Computed values

Formula	Symmetry	System	Theory	Remark	Result	lab value
scheelite WSrO4	I4_1/a	-	DFT (r2SCAN)	-	vibrational frequency with the highest IR intensity 808 cm^-1; intensity of the strongest infrared line 1809 km/mol; total IR intensity 3532 km/mol; highest polar longitudinal optical phonon frequency 904 cm^-1	-
cubic WSe3	Pm-3m	-	PET-OMAD-S (machine-learned potential)	-	atomic volume 29 A^3/atom	-
monoclinic Bi2TbK3Te6	C2/m	-	r2SCAN+rVV10	-	shortest Tb–Te distance 3.11 angstrom; shortest Bi–Te distance 3.15 angstrom; shortest K–Te distance 3.49 angstrom	-
rhombohedral BiYO3	R3c	Fe substitutional on Y (Fe_{Y})	hybrid DFT (HSE06)	further charges may be stable	ε(1-/2-) − Ev 3.75 eV; Ec − ε(1-/2-) 0.55 eV; ε(2-/3-) − Ev 3.90 eV; Ec − ε(2-/3-) 0.40 eV	-
orthorhombic FeNdO3	-	-	hybrid DFT (HSE06)	4f moments left out	spin moment of iron 3.98 μ_B	ordered moment = 4.57 μB (orthorhombic perovskite, powder, for Fe, neutron diffraction)
tetragonal AlGa2Sc2	P4/mbm	-	DFT (r2SCAN)	-	Al 3p orbital occupancy per atom 2.3; centroid of the occupied Al 3p PDOS (EF = 0) -3.06 eV	-
Rb2CN2	C2/m	-	hybrid DFT (HSE06)	-	density 3.324 g/cc; mean NN distance 1.920 angstrom; a-axis length 6.106 angstrom; unit cell dimension b 6.043 angstrom; c-axis length 6.053 angstrom; β angle of the conventional unit cell 109.3 °	-
Au7AgGa2Sb2	I4/mmm	neutral Au vacancy (6-fold site), 24-atom cell	HISS	-	DOS near EF (about ±0.4 eV) 0.338 states/eV per atom	-
C4H8N2O3	P21	-	hybrid DFT (HSE06)	-	theoretical energy gap 6.0 eV	optical gap = 4.95 eV (powder, 300 K, optical absorption onset)
tetragonal ZnIr3V2	P4/mmm	at 1.5 GPa	DFT-PBEsol	-	atomic volume 13 A^3/atom	-
orthorhombic Ni2Si	-	-	DFT (r2SCAN)	-	maximum phonon energy 52 meV	-
hexagonal Ga3Cu2Ca	P6/mmm	neutral Ga antisite on the Cu site (Ga_{Cu}), 36-atom cell, from the pure elements	r2SCAN+D3(BJ)	doubtful: it includes the strain energy of another functional's geometry	formation energy E_f 0.5 eV	-
Cu2Ga2Se3S	C2	Ga vacancy	r2SCAN with HSE06 band edges	further charges may be stable	number of unpaired electrons (q = -1) 2; number of unpaired electrons (q = -2) 1; number of unpaired electrons (q = -3) 0.00	-
tetragonal ordered Ba0.25Sr0.75ClBr	I4mm	-	DFT-PBEsol	-	average electronic part of the relative permittivity 3.241; long-wavelength refractive index n∞ averaged over polarisation directions 1.800; ne − no -0.011	-
monoclinic CsMoO11N3	C2	-	DFT (r2SCAN)	-	frequency of the strongest Raman-active phonon 91 cm^-1; integrated intensity of the strongest Raman line as a percentage of the total 8; scattering efficiency of the most intense Raman band 59 ×10⁻⁹ per cm per sr; total Raman scattering efficiency S 700 ×10⁻⁹ per cm per sr; ⟨ε∞⟩ 2.50	-
monoclinic Mo3SSe4Te	Cm	-1.2% biaxial strain in the (100) plane	PET-OMat-S+D3(BJ) (machine-learned potential)	without LO-TO splitting	highest optical phonon frequency at Γ 402 cm^-1	-
cubic Fe5Mg	F-43m	-	DFT (r2SCAN)	-	ε′(633 nm) -1.7; imaginary part of the dielectric constant at a wavelength of 633 nm 19	-
2H-MoTe2	P63/mmc	-	r2SCAN + SOC	The undoped crystal's own electrons and holes change the coefficient by 10 μV/K or more up to 10¹⁹ per cm³ at 900 K, and the second set's often at heavier doping and lower temperature too. Those values, of which some even have their sign reversed, hang on the gap, and on giving electrons and holes the same relaxation time. r2SCAN usually makes a gap too narrow. HSE06 gives these bands a gap of 1.15 eV	Sa (undoped, 600 K) -203 μV/K; Sa (undoped, 900 K) -110 μV/K; intrinsic c-axis thermopower at 600 K -551 μV/K; intrinsic c-axis thermopower at 900 K -432 μV/K	-
orthorhombic MoW2Ta (001) surface	Immm	outermost layer TaMo, subsurface 2 W and, on the other side, outermost layer 2 W, subsurface TaMo	DFT (r2SCAN)	-	γ_avg 3.25 J m-2; azimuthally averaged mean surface stress (tensile > 0) 4.3 N/m	-
Zr5Tc4	I-43m	-	DFT (r2SCAN)	-	atomic volume 18 A^3/atom	-
monoclinic CuLa2Ge	P2_1/m	-	DFT (r2SCAN)	-	single-crystal elastic constant C44 32.0 GPa; single-crystal elastic constant C55 17.6 GPa; single-crystal elastic constant C66 26.9 GPa; single-crystal elastic constant C15 -4.9 GPa; single-crystal elastic constant C25 -3.8 GPa; single-crystal elastic constant C35 -3.8 GPa	-
tetragonal ordered In0.75Al0.25Sb	I-42m	vacancy on the Al sublattice (V_{Al}), in the growth that favours it most	r2SCAN+rVV10 with HSE06 band edges	-	charge-state -1 formation energy (EF at the VB maximum) 2.46 eV; charge-state -2 formation energy (EF at the VB maximum) 2.81 eV; charge-state -3 formation energy (EF at the VB maximum) 3.39 eV	-
cubic InPt7	Fm-3m	-	DFT (r2SCAN)	-	total magnetic moment per atom 0.0 μ_B/atom	-
ScPdP	F-43m	-	DFT-PBEsol	doubtful	average electronic part of the relative permittivity 16.15; orientation-averaged phonon thermal conductivity at room temperature 13.48 W/(m K); isotopically pure lattice thermal conductivity κ_pure at room temperature, averaged over x, y and z 14.41 W/(m K); long-wavelength refractive index n∞ averaged over polarisation directions 4.019	-